Formula	Symmetry	Method	Volume [Å^3/atom]	lab value
F6PtZn	R-3, no. 148	r²SCAN	12.3	volume = 12.37 Å³/atom (diffraction)